Q: What does r2SCAN+rVV10 give for Ag3TaTe2Se2 (space group No. 35)?
A: The main component Vzz of the EFG tensor at Se is -7.19 ×10²¹ V/m² and the ηQ(Se) is 0.00.

Task: estimate the r2SCAN result for Y4Ir7Ga6 (space group Im-3m).
Answer: Bader partial charge averaged over Y sites 1.78 e, Bader partial charge averaged over Ir sites -1.15 e and Bader partial charge averaged over Ga sites 0.16 e

Task: estimate the r2SCAN+rVV10 result for Ba5Ru2O9(O2) (space group C2/c).
Answer: net spin moment 0.00 μB per atom

Q: What does r2SCAN+rVV10 give for orthorhombic Si2N2O(110) on a trirutile-type MgTa2O6(101) substrate?
A: The separation work is 2.33 J m⁻², the smallest cross-interface atomic separation is 1.62 Å and the interfacial dipole is 0.596 eV.

Q: What does r2SCAN+U give for La4MgMo2O12 (space group No. 2)?
A: The average volume per atom is 13.6 Å3/atom.

Q: What does HSE06 give for NdPaC2 (space group I41/amd)?
A: The E_form is -0.39 eV atom⁻¹.

Q: What does r2SCAN give for Ba3Ho4O9 (space group R32)?
A: The average volume per atom is 16.8 Å3/atom.
When Ba3Ho4O9 (R3) is measured, the volume is 16.86 Å³/atom (diffraction).

Q: What does r2SCAN+rVV10 with HSE06 band edges give for Sr incorporated on the Ag sublattice in Ag2CdGeTeSe3 (space group No. 8) (growth conditions giving the lowest defect formation energy)?
A: The formation energy with the Fermi level at midgap is 1.38 eV.